DFT results

Formula; Symmetry; Case; Functional; Remark; Result; experimental value
BaS3O9; #4; -; r²SCAN; signs depend on the cell's orientation; "electronic contribution to the Pockels coefficient r22 1.12 pm/V; electronic contribution to the Pockels coefficient r32 -0.52 pm/V; electronic contribution to the Pockels coefficient r43 -0.50 pm/V; electronic contribution to the Pockels coefficient r61 0.43 pm/V; electronic contribution to the Pockels coefficient r12 0.42 pm/V; electronic contribution to the Pockels coefficient r41 -0.02 pm/V"; -
C17H18N4S; #2; -; r²SCAN+rVV10; -; "C 2p PDOS per atom integrated over occupied states 2.8; centroid of the occupied C 2p PDOS (E_VBM = 0) -5.00 eV; H 1s PDOS per atom integrated over occupied states 0.7; centroid of the occupied H 1s PDOS (E_VBM = 0) -5.93 eV; N 2p PDOS per atom integrated over occupied states 3.4; centroid of the occupied N 2p PDOS (E_VBM = 0) -5.46 eV"; -
Y4Ni3MnO12; #2; -; r²SCAN+U; -; "Vzz(Mn) 1.01 ×10²¹ V/m²; EFG asymmetry parameter η at the Mn site 0.60; abs(CQ) for Mn 8.02 MHz; highest zero-field quadrupole resonance frequency of the Mn nuclei 2.27 MHz"; -
InVSbF6; #143; -; r²SCAN+U+rVV10; -; "effective density of states at the valence band edge at 300 K 5.1e+20 cm^-3; E(VB) − E(VB−1) in the spin channel of the valence-band maximum 0.00 eV; absolute VBM↑–VBM↓ separation 1.22 eV"; -
alumotantite (AlTaO4); -; -; r²SCAN; -; "mh* along a 1.2 mₑ; effective hole mass along the crystallographic c axis 1.7 mₑ; hole effective mass along [010] 4.8 mₑ"; -
PtAuInBi; #156; -; r²SCAN; -; total magnetic moment per atom 0.0 μ_B/atom; -
Ti2VPtC; #123; -; r²SCAN; -; formation energy from the elements -0.8 eV atom⁻¹; -
U4Tc7Ge6; Im-3m; (111) surface, ending in Tc over 3 Ge; r²SCAN; -; workfunction 4.0 eV; -
V6GaSn; Pm-3; -; r²SCAN; metallic, and in good metals electrons carry most of the heat; "bulk/shear modulus ratio 1.73; speed of sound (longitudinal) 5.68 km/s; transverse wave speed cT 3.25 km/s; mean sound speed 3.61 km/s; Debye temperature (ΘD) 436 K; minimal lattice thermal conductivity (k_min) 1.1 W/(m K)"; V3Ga0.5Sn0.5 (alloy, beta-W, Pm-3n): Debye temperature = 276 K (Sn site, from high-temperature recoil-free fraction slope, 119Sn Mössbauer absorption)
Ca0.892Mg0.108O; #225; randomly mixed alloy; HSE06; -; "calculated Eg^SOC 5.46 eV; calculated smallest valence-to-conduction band separation at the same k-point 5.92 eV; calculated bowing constant of the band gap 4.61 eV"; -
YAuSnTe3; #11; -; r²SCAN+rVV10 shifted to the HSE06 gap; -; "refractive index at 589 nm in a direction 32° from the a axis 4.60; principal refractive index at 589 nm (axis inclined 17° to c) 5.40; nb(589 nm) 5.69"; -
C16H12Cd3N2O16; P-1; -; r²SCAN+rVV10; -; B0 33 GPa; -
non-crystalline Si0.66H0.34 (density 2.218 g/cm³); -; -; r²SCAN+rVV10; a learned potential made the glass; isotropic pressure 6.5 GPa; -
Mg4ZnTe5; #166; -; r²SCAN; -; "strong-absorption edge at α = 10 × 10⁴ cm⁻¹ 2.307 eV; power reflection coefficient at 589 nm 32.58 %; real part of the complex refractive index at 589 nm 3.650; extinction coefficient k at 589 nm 0.180; real part of the complex refractive index at 193 nm 1.696; extinction coefficient k at 193 nm 2.634"; -
Sc2Zn2O5; #164; -; HSE06; -; calculated Eg^dir 4.315 eV; -
SrLaCuTeSe2; #63; -; r²SCAN + spin-orbit coupling; -; "valence-band spin splitting 0.00 meV; α (VB spin splitting) 0.00 eV Å; energy separation of the spin-split conduction bands 0.00 meV; conduction-band spin-splitting coefficient α 0.00 eV Å"; -
In2Se5; #12; -; r²SCAN+rVV10; -; B0 23 GPa; -
NaLaPd2In4; Amm2; -; r²SCAN; -; "ωp 3.63 eV; RMS Fermi velocity 5.69 ×10⁵ m/s; ρ·λ 22.6 ×10⁻¹⁶ Ω m²; min. plasma freq. 3.43 eV; maximum plasma frequency 3.86 eV; ρ × λ (best axis) 19.3 ×10⁻¹⁶ Ω m²"; -
AgScSnSeS2; #63; -; r²SCAN shifted to the HSE06 gap; -; "real part of the refractive index for E ∥ a at 589 nm 4.49; nb(589 nm) 5.11; refractive index for 589 nm light polarised parallel to the c-axis 3.75"; -
Ca2TaIr3; #194; -; r²SCAN; -; "interband ε2 at 3 eV 15; interband ε2 at 5 eV 8.0"; -
Sc4AsSb3; #65; -; MACE-MPA-0 (machine-learned potential); -; B0 70 GPa; -
PbO2; #62; -; HSE06; -; volume per atom 13 Å³/atom; PbO2 (P42/mnm): volume = 13.87 Å³/atom (diffraction)
TiSnSe2; #166; -; r²SCAN; -; K 50.8 GPa; -
AuIn2; #225; -1.6% uniaxial strain parallel to [111]; AM05; without LO-TO splitting; highest-frequency Γ mode without LO–TO splitting 137 1/cm; -